Calculated properties

formula  symmetry  case  experimental value  method  atomic volume [A^3/atom]
rutile germanium dioxide  P4_2/mnm  under biaxial strain of +1.5% in the (001) plane  unstrained GeO2 (P42/mnm): volume = 9.22 Å³/atom (diffraction)  PBE+D3(BJ)  9.9
ThP2  P2_1/m  -  -  r2SCAN  22.8
Ta2NbN3  R32  +2.4% biaxial strain in the (0001) plane  -  MACE-MPA-0 (machine-learned potential)  11.3
Fe3TaO6  P1  -  -  r2SCAN+U  11.0
zinc blende ZnSe  -  under biaxial strain of -0.75% in the (001) plane  unstrained ZnSe (F-43m): volume = 22.55 Å³/atom (diffraction)  PET-MAD-S 1.6 (machine-learned potential)  22.6
LaCo2  I4_1/amd  -  -  r2SCAN  19.5
Cs2PbSnBr6  Fm-3m  -  -  r2SCAN+rVV10  39.6
Ca2Pt  Pnnm  -  -  PBE  31.8
Mo4Te3S5  Cm  under biaxial strain of -1% in the (100) plane  -  PET-OMat-S+D3(BJ) (machine-learned potential)  19.6
alpha-ZrNCl  Pmmn  -  ZrNCl (R-3m): volume = 17.29 Å³/atom (diffraction)  r2SCAN+D4  20.0
neodymium tantalate (NdTaO4)  P2_1  -  NdTaO4 (C2/c): volume = 13.06 Å³/atom (diffraction)  PBEsol  13.2
CsThRe4P4  P4/mmm  -  -  PBE  20.9
ThMnSiN  P4/nmm  -  -  r2SCAN+rVV10  17.7
magnesium indium selenide (MgIn2Se4)  R-3m  -  -  r2SCAN  28.0
CsAgZnTe2  Cmme  -  -  r2SCAN+rVV10  31.3
ZrPtGe  F-43m  -2% biaxial strain in the (111) plane  unstrained ZrPtGe (Pnma): volume = 16.91 Å³/atom (295 K, diffraction)  PBE  19.4
Y4As3P  Pm-3m  -  -  PET-OMAD-S (machine-learned potential)  23.4
GeSc2Se2Te2  I-4m2  uniaxial [100] strain of +1%  -  PBEsol  25.8
Cs3Ag4Te3Cl  P-6m2  -  -  r2SCAN  39.7
VWSi  F-43m  -  -  PBE+rVV10L  17.0
AlBN2  P3m1  -  -  PBE  8.4
BaTe2O6  P312  -  -  r2SCAN+rVV10  16.6
TiSiC2  P-4m2  -2% biaxial strain in the (110) plane  -  PBE  11.6
VTaCN  P-6m2  -  -  PBEsol  11.4
L12 scandium trialuminide  -  pressurized to 20 GPa  -  LAK  14.8
Ti2NbIn  Fm-3m  -  -  r2SCAN  18.1
cubic Laves phase HfW2  -  uniaxial [111] strain of -0.5%  unstrained HfW2 (Fd-3m): volume = 18.23 Å³/atom (diffraction)  PET-OMAD-S (machine-learned potential)  17.9
Ni3Sn  P63/mmc  -  volume = 12.89 Å³/atom (diffraction)  PBE  13.0
Co2CrSi  I4/mmm  -  -  PBE  11.0
TiRhAl2  P-6m2  -  -  r2SCAN  15.2
TaZrC2  P-4m2  -  -  PET-OMAD-S (machine-learned potential)  14.9
La3IrPt2Sn3  P-62m  -  -  r2SCAN  23.6